Simulation summary

Formula	Space group	System	Theory	Theoretical band-gap energy [eV]	expt.
IrSn2	Fm-3m	-	HSE12s	0.00	band gap = 0 eV (a metal, no gap)
ScHfRuCo (110) surface	F-43m	8.9 Å film	optB86b-vdW	0.00	-
Zn3CdS4	P-43m	-	DFT-HSE06	2.96	Cd0.25Zn0.75S (alloy, P63mc): band gap = 3.2 eV (film, optical absorption)
GdO2	C2/m	-	DFT-HSE06	5.45	-
Rb2MgHgF6	Fm-3m	-	DFT-HSE06	5.07	-
Sn2HfGeN4	Cm	+1% uniaxial strain along [010]	DFT-HSE06	1.87	-
Zr3Nb2Se10	C2/m	-	PBEsol+DMFT	0.00	-
CsGdZnS3	Cmcm	-	DFT-HSE06	3.61	band gap = 3.7 eV
NaNbO3	Pm-3m	-	GW (G0W0@HSE06)	3.23	optical gap = 3.29 eV (cubic, powder, polymerised gel synthesis, UV-visible absorption)
Cs2KNaH4	P2/m	-	DFT-HSE06	3.18	-
CoNiPd4	Cmmm	-	DFT-r2SCAN	0.00	-
CdxSr1−xCN2 (x = 0.733)	R-3m	random solid solution	DFT-HSE06	3.80	-
Li4Sc3PuS8	R-3m	-	DFT-HSE06	1.65	-
LaCuO2	P6_3/mmc	-	DFT-r2SCAN	2.75	-
K2SnSbH	P21/m	-	r2SCAN+rVV10	0.70	-
Ba2IrF8	C2/m	-	DFT-HSE06	2.18	-
ScInN2	R3m	+1.5% uniaxial strain along [0001]	r2SCANh	2.16	-
La2Fe4RhB4	Fmmm	-	AM05	0.00	-
MnIrCoSn	F-43m	-2% uniaxial strain along [110]	DFT-r2SCAN	0.00	-
K4(H3AsO4)(HSO4)2(SO4)	P-1	-	DFT-HSE06	6.41	-
CuS	P6_3mc	-	DFT-r2SCAN	0.00	-
SrCuInS3	P2_1/m	-	HISS	2.16	-
In3Ga3As2Bi4	Pmm2	-	TPSS	0.00	-
ZrPt6Ag	P4/mmm	-	DFT-PBEsol	0.00	-